First-principles data

With r2SCAN meta-GGA, we obtain for Cu2InAlSe2S2 (space group C2) an electronic part of the relative permittivity (ε_el) of 7.67, an ionic contribution to the dielectric constant of 2.49, an index of refraction of 2.77, a birefringence magnitude of 0.022, a reflectivity below the band gap of 0.220 and an electronic contribution to the polarizability of 28.1 Å³ per formula unit.

With GGA-PBEsol, we obtain for NbCrTe5 (space group P21/m) a shortest nearest-neighbor distance of 2.669 Å.

Calculations on Rb2Bi2O5 (space group P1) with HSE06 hybrid DFT yield a computed VBM–CBM gap of 3.23 eV.

Calculations on SnC2N2S2 (space group P-1) with HSE06 hybrid DFT yield a computed VBM–CBM gap of 3.15 eV. In the lab, it shows an optical gap of 3.37 eV (powder, diffuse reflectance).

Calculations on Ga2AsP(001) contacted by ZrB2 with r2SCAN with HSE06 band edges (remark: this method failed a lab check: a barrier's change between two contacts on one III–V crystal; this method failed a lab check: a barrier's change between two nitrides or other such compounds on Si or Ge) yield an n-type SBH of 0.78 eV and a p-type SBH of 1.02 eV.

Calculations on YZr2Ni (space group P4mm) with r2SCAN meta-GGA yield a L* value of 80, a redness (a*) of 2, a yellowness (b*) of 0.00 and a chroma C* of 2.

Calculations on CH3F2NOS (space group P-1) ((100) in-plane biaxial strain of -2%) with HSE06+BSE yield a binding energy E_bind of the lowest momentum-direct exciton of 3.023 eV, a photon energy of the first optically allowed exciton resonance of 5.405 eV and a refractive index n at 589 nm with electron-hole interaction of 1.591.

With r2SCAN meta-GGA, we obtain for BaPd2Ag3 (space group P6/mmm) an incompressibility of 82 GPa.

Calculations on La2NiGaO6 (space group P21/c) with HSE06 hybrid DFT yield a computed VBM–CBM gap of 1.55 eV.

Calculations on W2As3 (space group C2/m) with r2SCAN meta-GGA yield a plasma frequency of 2.38 eV, a √⟨v_F²⟩ of 3.33 ×10⁵ m/s, a ρ·λ of 30.6 ×10⁻¹⁶ Ω m², a smallest principal plasma frequency of 2.09 eV, a largest intraband plasma frequency of 2.66 eV and an electrical resistivity times electron mean free path (ρ·λ) for transport along the best axis of 25.2 ×10⁻¹⁶ Ω m².

With SCAN, we obtain for B2 RhIn (remark: doubtful: the average over energy may be far from the value at the Fermi level itself, and can even change the other way) a near-Fermi-level density of states (DOS, window half-width ≈ 0.2 eV) of 0.585 states/eV per atom.

Calculations on mitrofanovite Pt3Te4 (space group R-3m) with r2SCAN+rVV10 (remark: metallic, and in good metals electrons carry most of the heat) yield a charge-carrier thermal conductivity LσT at 300 K calculated with r²SCAN of 39 W m-1 K-1, a Pugh ratio (K/G) of 1.88, a speed of longitudinal sound waves of 3.20 km s⁻¹, a shear sound velocity of 1.78 km s⁻¹, a mean sound speed of 1.99 km s⁻¹, a T_Debye of 206 K and a minimum lattice thermal conductivity of 0.46 W m-1 K-1.